DFT results

When mohite (Cu$_2$SnS$_3$) (uniaxial strain ε = -1% along [001]) is calculated with MACE-MPA-0+D3(BJ) (machine-learned potential) (remark: without LO-TO splitting), the highest zone-center phonon frequency is 350 cm⁻¹. When GeSi (P-3m1) is calculated with DFT-r2SCAN (remark: without LO-TO splitting), the highest zone-center phonon frequency is 490 cm⁻¹. In experiments on Si0.5Ge0.5 (diamond-type random alloy, Fd-3m), the highest zone-centre phonon is 490 cm⁻¹ (film, 300 K, Raman scattering). When BaRh2GeAs (I4mm) is calculated with DFT-PBEsol (remark: without LO-TO splitting), the highest zone-center phonon frequency is 265 cm⁻¹. We ran DFT-HSE06 on Mg2CdPt3Zn2 (Immm) (remark: without LO-TO splitting) and found that its highest zone-center phonon frequency is 278 cm⁻¹. We ran EAM (force field) on CoNiCu (P4/nmm) (remark: without LO-TO splitting) and found that its highest zone-center phonon frequency is 309 cm⁻¹. When AgGaO$_2$ (R3m) is calculated with DFT-r2SCAN (remark: has imaginary modes; without LO-TO splitting), the highest zone-center phonon frequency is 622 cm⁻¹. In the lab, AgGaO2 (3-layer polytype, R-3m) shows a highest zone-centre phonon of 674 cm⁻¹ (powder, Raman). When Nb$_2$CAs MAX phase (P6$_3$/mmc) is calculated with LAK (remark: without LO-TO splitting), the highest zone-center phonon frequency is 582 cm⁻¹. When Co3Fe3Cu2 (Cmmm) is calculated with PET-OMat-S (machine-learned potential) (remark: without LO-TO splitting), the highest zone-center phonon frequency is 279 cm⁻¹. We ran DFT-PBEsol on Y2TeSeF2 (C2/m) (+0.5% biaxial strain in the (010) plane) (remark: without LO-TO splitting) and found that its highest zone-center phonon frequency is 432 cm⁻¹. When YPdAu$_4$ (R3m) is calculated with DFT-PBEsol (remark: without LO-TO splitting), the highest zone-center phonon frequency is 261 cm⁻¹. We ran PET-MAD-S 1.6 (machine-learned potential) on Na$_2$NiZnO$_4$ (P2/m) (uniaxial strain ε = -1.2% along [100]) (remark: without LO-TO splitting) and found that its highest zone-center phonon frequency is 568 cm⁻¹. We ran PET-OMAD-S+D3(BJ) (machine-learned potential) on Ga2SiS (I-42d) (remark: without LO-TO splitting) and found that its highest zone-center phonon frequency is 416 cm⁻¹. When Hf2ZrInC (P4/mmm) is calculated with DFT-HSE06 (remark: without LO-TO splitting), the highest zone-center phonon frequency is 580 cm⁻¹. We ran DFT-r2SCAN on CaMg2WN4 (Pmn21) (remark: without LO-TO splitting) and found that its highest zone-center phonon frequency is 924 cm⁻¹. When Hf$_7$ZrO$_{16}$ (P$\bar{1}$) is calculated with DFT-r2SCAN (remark: without LO-TO splitting), the highest zone-center phonon frequency is 783 cm⁻¹. We ran DFT-PBEsol on MgV$_2$O$_6$ (C2/m) (-1.6% (010) biaxial strain) (remark: without LO-TO splitting) and found that its highest zone-center phonon frequency is 1005 cm⁻¹. In the lab, unstrained MgV2O6 (C2/m) shows a highest zone-centre phonon of 925 cm⁻¹ (powder, Raman). When Mg$_2$ZrTiO$_6$ (C2/m) is calculated with DFT-PBEsol (remark: without LO-TO splitting), the highest zone-center phonon frequency is 786 cm⁻¹. We ran DFT-PBEsol on MgCdHg2Te4 (P3m1) (remark: without LO-TO splitting) and found that its highest zone-center phonon frequency is 251 cm⁻¹. We ran DFT-r2SCAN on AgZnGaS3 (Cm) (remark: without LO-TO splitting) and found that its highest zone-center phonon frequency is 387 cm⁻¹. We ran PET-MAD-S 1.6 (machine-learned potential) on Zr$_2$InAl (P4/mmm) (remark: without LO-TO splitting) and found that its highest zone-center phonon frequency is 308 cm⁻¹. We ran MACE-MPA-0 (machine-learned potential) on Ge$_5$Si$_7$C$_4$ (Pm) (remark: without LO-TO splitting) and found that its highest zone-center phonon frequency is 600 cm⁻¹. We ran DFT-r2SCAN on RbAl(SeO$_4$)$_2$ (P$\bar{3}$m1) (remark: has imaginary modes; without LO-TO splitting) and found that its highest zone-center phonon frequency is 1033 cm⁻¹. We ran DFT-HSE06 on MgRu2Ge2 (I4/mmm) (remark: without LO-TO splitting) and found that its highest zone-center phonon frequency is 303 cm⁻¹. We ran DFT-r2SCAN on WFe (Cmmm) (remark: without LO-TO splitting) and found that its highest zone-center phonon frequency is 254 cm⁻¹.